ZB GaAs: theory against experiment

Longitudinal speed of sound: calculated: SevenNet-0 (machine-learned potential) 4.305 km/s; PBE+rVV10L 4.793 km/s; PBEsol+D3(BJ) 4.899 km/s; DFT (LDA) 4.994 km/s; PET-MAD-S 1.6 (machine-learned potential) 4.713 km/s; DFT (r2SCAN) 5.074 km/s; CHGNet 0.3.0 (machine-learned potential) 2.094 km/s; PBE+D4 4.901 km/s; RPBE 4.67 km/s; OFR2 5.01 km/s; MS2 5.058 km/s; DFT (PBEsol) 4.896 km/s; PBEsol+D3 4.926 km/s; Tersoff (force field) 4.848 km/s | experiment: 5.09 km/s (298 K); 5.12 km/s; 5.24 km/s
Entropy at 300 K: calculated: DFT (r2SCAN) 64.26 J/(K mol GaAs); DFT (PBEsol) 66.08 J/(K mol GaAs); PET-OMAD-S (machine-learned potential) 67.52 J/(K mol GaAs) | experiment: 15.34 cal/(mol K) (standard entropy, single crystal, 298 K); 64.2 J/(mol K) (standard entropy, 298 K); 64 J/(mol K) (standard entropy); 64.26 J/(mol K) (standard entropy, 298 K)
Highest zone-center phonon (calculated without LO-TO splitting): calculated: DFT (PBE) 252.3 cm⁻¹; PBE+D3 263.4 cm⁻¹; DFT (PBEsol) 263.2 cm⁻¹; DFT (LDA) 272.1 cm⁻¹; GFN1-xTB (tight binding) 212.7 cm⁻¹; HSEsol 275 cm⁻¹; hybrid DFT (HSE06) 267.6 cm⁻¹; DFT (r2SCAN) 265 cm⁻¹; PET-OMat-S+D3(BJ) (machine-learned potential) 263.6 cm⁻¹; PET-OMAD, harmonic, on a structure that the potential relaxed and DFT didn't 255 cm⁻¹; SG4 264.6 cm⁻¹; r²SCAN+rVV10 268.6 cm⁻¹; PET-OMat, harmonic, on a structure that the potential relaxed and DFT didn't 252 cm⁻¹; PET-OMAD-S (machine-learned potential) 255.3 cm⁻¹ | experiment: 268.2 cm⁻¹ (far-infrared ellipsometry)